r2SCAN run on orthorhombic AlVO4 (aluminum orthovanadate) in Cmcm finished: optical dielectric constant = 3.85, ionic contribution to the dielectric constant = 5.28, index of refraction = 1.96, linear birefringence = 0.088, electronic zero-frequency reflectivity R(0) = 0.106, electronic polarizability volume = 7.51 Å³ per formula unit
r2SCAN run on monoclinic Ba2Ti4O9F2 in C2/m finished: optical dielectric constant = 4.74, ionic contribution to the dielectric constant = 35.4, index of refraction = 2.18, linear birefringence = 0.112, electronic zero-frequency reflectivity R(0) = 0.137, electronic polarizability volume = 28.7 Å³ per formula unit
r2SCANh run on monoclinic GaAl2Sb3 in Cc finished: optical dielectric constant = 10.83, min. optical phonon freq. (Γ point) = 51 1/cm, highest Γ-point phonon frequency including LO–TO splitting = 331 1/cm
r2SCAN run on tetragonal CaAgScF6 in P42nm finished: optical dielectric constant = 2.31, ionic contribution to the dielectric constant = 4.91, index of refraction = 1.52, linear birefringence = 0.029, electronic zero-frequency reflectivity R(0) = 0.042, electronic polarizability volume = 10.0 Å³ per formula unit
r2SCAN run on cubic IrSbTe in P213 finished: optical dielectric constant = 17.8, ionic contribution to the dielectric constant = 5.52, index of refraction = 4.22, linear birefringence = 0.000, electronic zero-frequency reflectivity R(0) = 0.381, electronic polarizability volume = 13.6 Å³ per formula unit
HSE06 run on Se2S in C2 finished: optical dielectric constant = 7.27, index of refraction = 2.70, linear birefringence = 0.818, electronic zero-frequency reflectivity R(0) = 0.211, electronic polarizability volume = 12.6 Å³ per formula unit
HSE06 run on triclinic K2Au2SnS4 in P-1 finished: optical dielectric constant = 4.49, index of refraction = 2.12, linear birefringence = 0.196, electronic zero-frequency reflectivity R(0) = 0.129, electronic polarizability volume = 30.5 Å³ per formula unit
HSE06 run on trigonal InGeSe3 in P-31m finished: optical dielectric constant = 7.81, index of refraction = 2.79, linear birefringence = 0.586, electronic zero-frequency reflectivity R(0) = 0.224, electronic polarizability volume = 21.2 Å³ per formula unit
r2SCAN run on orthorhombic BaLa2O4 in Cmcm finished: optical dielectric constant = 4.11, ionic contribution to the dielectric constant = 23.7, index of refraction = 2.03, linear birefringence = 0.080, electronic zero-frequency reflectivity R(0) = 0.115, electronic polarizability volume = 15.6 Å³ per formula unit
r2SCAN+U and HSE06 run on rhombohedral MgMnGa2O6 in R3 finished: optical dielectric constant = 4.50, ionic contribution to the dielectric constant = 8.35, index of refraction = 2.12, linear birefringence = 0.046, electronic zero-frequency reflectivity R(0) = 0.129, electronic polarizability volume = 12.4 Å³ per formula unit
HSE06 run on trigonal Ba3Fe2RhO9 in P-3m1 finished: optical dielectric constant = 7.59, index of refraction = 2.75, linear birefringence = 0.094, electronic zero-frequency reflectivity R(0) = 0.218, electronic polarizability volume = 32.1 Å³ per formula unit
HSE06 run on monoclinic Nd(OH)2Cl (neodymium dihydroxychloride) in P21/m finished: optical dielectric constant = 3.25, index of refraction = 1.80, linear birefringence = 0.036, electronic zero-frequency reflectivity R(0) = 0.082, electronic polarizability volume = 7.80 Å³ per formula unit
HSE06 run on monoclinic BaGaSbS4 in P21/m finished: optical dielectric constant = 5.26, index of refraction = 2.29, linear birefringence = 0.151, electronic zero-frequency reflectivity R(0) = 0.154, electronic polarizability volume = 26.3 Å³ per formula unit
r2SCAN and r2SCAN+rVV10 run on rhombohedral CuAlP2Se6 in R3 finished: optical dielectric constant = 7.94, ionic contribution to the dielectric constant = 2.46, index of refraction = 2.82, linear birefringence = 0.829, electronic zero-frequency reflectivity R(0) = 0.227, electronic polarizability volume = 38.3 Å³ per formula unit
HSE06 run on rhombohedral Lu2(CN2)3 (lutetium carbodiimide) in R32 finished: optical dielectric constant = 3.47, index of refraction = 1.86, linear birefringence = 0.552, electronic zero-frequency reflectivity R(0) = 0.091, electronic polarizability volume = 18.0 Å³ per formula unit
HSE06 run on rhombohedral LaAlH6 in R-3m finished: optical dielectric constant = 5.42, index of refraction = 2.33, linear birefringence = 0.038, electronic zero-frequency reflectivity R(0) = 0.159, electronic polarizability volume = 11.0 Å³ per formula unit
r2SCAN+rVV10 and HSE06 run on Ni(C2H8N2)(C2O4) in C2/m finished: optical dielectric constant = 2.67, ionic contribution to the dielectric constant = 1.04, index of refraction = 1.63, linear birefringence = 0.182, electronic zero-frequency reflectivity R(0) = 0.058, electronic polarizability volume = 13.4 Å³ per formula unit
r2SCAN and r2SCAN+rVV10 run on triclinic BOS in P1 finished: optical dielectric constant = 4.05, ionic contribution to the dielectric constant = 0.76, index of refraction = 2.01, linear birefringence = 0.842, electronic zero-frequency reflectivity R(0) = 0.113, electronic polarizability volume = 5.30 Å³ per formula unit
HSE06 run on NH4Ni(HCO2)Cl2 in C2/c finished: optical dielectric constant = 2.77, index of refraction = 1.66, linear birefringence = 0.170, electronic zero-frequency reflectivity R(0) = 0.062, electronic polarizability volume = 12.0 Å³ per formula unit
HSE06 run on rhombohedral LiCa3RuO6 in R-3c finished: optical dielectric constant = 4.41, index of refraction = 2.10, linear birefringence = 0.015, electronic zero-frequency reflectivity R(0) = 0.126, electronic polarizability volume = 16.7 Å³ per formula unit
r2SCANh run on triclinic Bi3NbO7 in P-1 finished: optical dielectric constant = 5.70, min. optical phonon freq. (Γ point) = -85 1/cm, highest Γ-point phonon frequency including LO–TO splitting = 821 1/cm
HSE06 run on BaAgP3O9 in P212121 finished: optical dielectric constant = 2.59, index of refraction = 1.61, linear birefringence = 0.008, electronic zero-frequency reflectivity R(0) = 0.055, electronic polarizability volume = 16.8 Å³ per formula unit
revPBE+D3 run on rock-salt barium sulphide finished: optical dielectric constant = 4.73 [experiment: electronic permittivity 4.64 (rock-salt)]
r2SCAN run on aragonite calcium carbonate finished: optical dielectric constant = 2.76, ionic contribution to the dielectric constant = 6.33, index of refraction = 1.66, linear birefringence = 0.159, electronic zero-frequency reflectivity R(0) = 0.062, electronic polarizability volume = 4.95 Å³ per formula unit [experiment: refractive index 1.62 (aragonite type, average over the principal directions), size of the birefringence 0.155 (aragonite, at 589 nm, biaxial, gamma minus alpha); CaCO3 (R-3c): electronic permittivity 2.63 (in the basal plane, infrared reflectance)]
r2SCAN+U and HSE06 run on MgFeTeO6 in P312 finished: optical dielectric constant = 4.82, ionic contribution to the dielectric constant = 7.73, index of refraction = 2.20, linear birefringence = 0.498, electronic zero-frequency reflectivity R(0) = 0.140, electronic polarizability volume = 13.3 Å³ per formula unit
r2SCAN and r2SCAN+rVV10 run on monoclinic La4N2SeS2 in C2/m finished: optical dielectric constant = 6.40, ionic contribution to the dielectric constant = 13.2, index of refraction = 2.53, linear birefringence = 0.150, electronic zero-frequency reflectivity R(0) = 0.188, electronic polarizability volume = 34.3 Å³ per formula unit
HSE06 run on triclinic Ag3SbF12 in P-1 finished: optical dielectric constant = 3.61, index of refraction = 1.90, linear birefringence = 0.366, electronic zero-frequency reflectivity R(0) = 0.097, electronic polarizability volume = 26.2 Å³ per formula unit
r2SCAN+U and HSE06 run on tetragonal Mg4VO5 in I4/m finished: optical dielectric constant = 3.34, ionic contribution to the dielectric constant = 6.17, index of refraction = 1.83, linear birefringence = 0.031, electronic zero-frequency reflectivity R(0) = 0.086, electronic polarizability volume = 9.94 Å³ per formula unit
HSE06 run on monoclinic NaY2OsO6 in P21/c finished: optical dielectric constant = 4.28, index of refraction = 2.07, linear birefringence = 0.073, electronic zero-frequency reflectivity R(0) = 0.121, electronic polarizability volume = 15.3 Å³ per formula unit
r2SCAN run on ScB3O6 in C2 finished: optical dielectric constant = 2.75, min. optical phonon freq. (Γ point) = 154 1/cm, highest Γ-point phonon frequency including LO–TO splitting = 1580 1/cm, mean infrared-active phonon frequency = 257 1/cm
r2SCAN and r2SCAN+rVV10 run on monoclinic NH4Ga(NH3)F4 in C2/m (remark: has imaginary modes) finished: optical dielectric constant = 2.23, index of refraction = 1.49, linear birefringence = 0.013, electronic zero-frequency reflectivity R(0) = 0.039, electronic polarizability volume = 7.60 Å³ per formula unit, frequency of the highest polar LO mode = 3574 1/cm
HSE06 run on Ca2YBiO6 in R3 finished: optical dielectric constant = 3.87, index of refraction = 1.97, linear birefringence = 0.027, electronic zero-frequency reflectivity R(0) = 0.106, electronic polarizability volume = 16.6 Å³ per formula unit